With DFT-r2SCAN, we obtain for LaPd$_{9}$Cu$_{3}$ [C2/m] an EFG V$_{zz}$ (La) of 0.49 ×10²¹ V/m², an EFG asymmetry parameter η at the La site of 0.20, a size of the La NMR quadrupolar coupling C$_{Q}$ of 2.43 MHz and a highest pure quadrupole resonance frequency of lanthanum of 0.518 MHz.
Calculations on Nb incorporated on the Ti sublattice (Nb$_{\mathrm{Ti}}$) in antiferrodistortive strontium titanate with DFT-HSE06 (remark: sensitive to the host's soft mode; the perfect host can distort, which the reference lacks; shallow levels aren't counted) yield an equilibrium charge state over the whole gap of 1 e.
Calculations on C$_{19}$H$_{14}$N$_{2}$O$_{3}$ [P-1] with r²SCAN+rVV10 yield an energy above the ground-state hull of 209 meV/atom, a cohesive energy (E$_{coh}$) of 5.33 eV/atom and a calculated density of 1.51 g/cm3.
With PET-OMat-S (machine-learned potential), we obtain for MgLaNdCoCd [Pmmm] (1 + 1 superlattice) a compression modulus of 42 GPa.
With DFT-r2SCAN, we obtain for IrCu3Zn [P21/m] a partial DOS of Ir 5d states at E$_{F}$ per eV and Ir atom of 0.78, a partial DOS of Cu 3d states at E$_{F}$ per eV and Cu atom of 0.16 and a partial DOS of Zn 3d states at E$_{F}$ per eV and Zn atom of 0.011.
With DFT-r2SCAN, we obtain for La3ScAl8 [P3m1] an average Bader charge of La of 1.06 e, an average Bader charge of Sc of 1.38 e and an average Bader charge of Al of -0.57 e.
Calculations on monoclinic PaTbSr₂P₄ [P2/m] with DFT-HSE06 (remark: 4f levels left out) yield a computed band gap of 0.71 eV.
With DFT-r2SCAN, we obtain for arcanite (potassium sulfate) a minimum S–O interatomic distance of 1.48 Å and a minimum K–O interatomic distance of 2.71 Å.
Calculations on NaBeVSe$_{3}$ [Cmcm] with DFT-r2SCAN yield a magnetic moment per atom of 0.33 μB/atom.
With DFT-r2SCAN, we obtain for YbBi$_{2}$O$_{4}$Cl [P4/mmm] an atomic volume of 16.5 Å³/atom. Measurements on it find a volume of 16.21 Å³/atom (diffraction).
Calculations on LiCuMgSnS$_{4}$ [I-4] with DFT-HSE06 yield an atomic volume of 21.5 Å³/atom.
With DFT-r2SCAN, we obtain for V$_{2}$MnNi$_{9}$ [P4/mmm] a logarithmic derivative of the magnetic moment with respect to volume of 0.45 and a bulk modulus of 218 GPa.